Benchmark for γ-CuI (F-43m)

Electron mass
- measured: 0.33 m_e (from emission band temperature shift, exciton-electron collision emission)
- measured: 0.3 m_e (from emission band temperature shift, exciton-electron collision emission)
- calculated, PBE+U: 0.183 m_e
- calculated, r2SCAN+D3(BJ): 0.183 m_e
- calculated, AM05: 0.15 m_e
- calculated, LDA: 0.134 m_e
- calculated, RPBE+U: 0.197 m_e
- calculated, revTPSS: 0.163 m_e
- calculated, GFN1-xTB (tight binding): 0.164 m_e
- calculated, r2SCAN: 0.182 m_e
- calculated, GLLB-SC: 0.174 m_e
- calculated, PBEsol: 0.143 m_e
- calculated, PBEsol+D3: 0.164 m_e
- calculated, r2SCAN+D4: 0.19 m_e
- calculated, PBE: 0.152 m_e
- calculated, r2SCAN+rVV10: 0.19 m_e

Heat capacity at 300 K
- measured: 54.1 J/(mol K) (heat capacity, 298 K)
- measured: 54.06 J/(mol K) (heat capacity, powder, 298.15 K, low-temperature data of King et al.)
- measured: 54.8 J/(mol K) (heat capacity)
- calculated, PET-OMAD-S (machine-learned potential): 49.28 J/(K mol CuI)
- calculated, PBEsol: 49.3 J/(K mol CuI)
- calculated, LDA: 49 J/(K mol CuI)

Lattice constant a
- measured: 6.05 Å
- calculated, RPBE: 6.194 Å
- calculated, BEEF-vdW: 6.166 Å
- calculated, PBEsol: 5.943 Å
- calculated, r2SCAN+rVV10: 5.981 Å
- calculated, rVV10: 6.1 Å
- calculated, HSE06: 6.094 Å
- calculated, PBE0: 6.09 Å
- calculated, LDA: 5.864 Å
- calculated, r2SCAN: 6.02 Å
- calculated, SCAN: 6.001 Å
- calculated, optB88-vdW: 6.071 Å
- calculated, PBE+D3: 5.971 Å
- calculated, PBE: 6.079 Å
- calculated, AM05: 5.971 Å

Static dielectric constant
- measured: 6.5 (experimental value quoted from Hanson et al.)
- calculated, HSE06+D3: 6.17
- calculated, revPBE+D3: 7.33
- calculated, HSEsol: 6.39
- calculated, r2SCAN0: 6.19
- calculated, B3LYP: 7.44
- calculated, PBE: 8.07
- calculated, RPBE: 8.54
- calculated, PBE0: 6.51
- calculated, LDA: 7.69
- calculated, r2SCAN: 7.05
- calculated, HSE06: 6.58
- calculated, r2SCANh: 6.59
- calculated, r2SCAN+D4: 6.95
- calculated, PBEsol: 7.77

Volume
- measured: 29.08 Å³/atom (diffraction)
- measured: 27.74 Å³/atom (diffraction)
- calculated, r2SCAN-L: 27.69 Å³/atom
- calculated, PBE0: 28.23 Å³/atom
- calculated, HSE06: 28.31 Å³/atom
- calculated, r2SCAN: 27.31 Å³/atom
- calculated, GFN1-xTB (tight binding): 29.68 Å³/atom
- calculated, PBE: 28.47 Å³/atom
- calculated, LDA: 25.32 Å³/atom
- calculated, SCAN: 27.01 Å³/atom
- calculated, SevenNet-l3i5 (machine-learned potential): 27.76 Å³/atom
- calculated, PET-MAD (a learned potential that was trained on r2SCAN), at its own relaxed structure and not DFT's: 27.14 Å³/atom
- calculated, optB86b-vdW: 27.31 Å³/atom
- calculated, PBEsol: 26.23 Å³/atom
- calculated, RPBE+U: 30.39 Å³/atom
- calculated, PBE+D3: 27.96 Å³/atom

Electronic dielectric constant
- measured: 5.5 (optical dielectric constant)
- calculated, r2SCAN+rVV10: 5.77
- calculated, PBE0: 4.88
- calculated, B3LYP: 4.8
- calculated, r2SCAN+rVV10 with independent particles and HSE06's gap, on the r2SCAN+rVV10 structure: 5.32
- calculated, HSE06: 4.93
- calculated, PBE: 6.37
- calculated, r2SCAN: 5.75
- calculated, r2SCAN, on the r2SCAN+rVV10 structure: 5.76
- calculated, r2SCAN+rVV10 with independent particles and r2SCAN+rVV10's gap, on the r2SCAN+rVV10 structure: 6.1
- calculated, BLYP: 6.11
- calculated, PBEsol: 6.7
- calculated, r2SCAN0: 4.69
- calculated, HSE06+D3: 5.14
- calculated, LDA: 6.8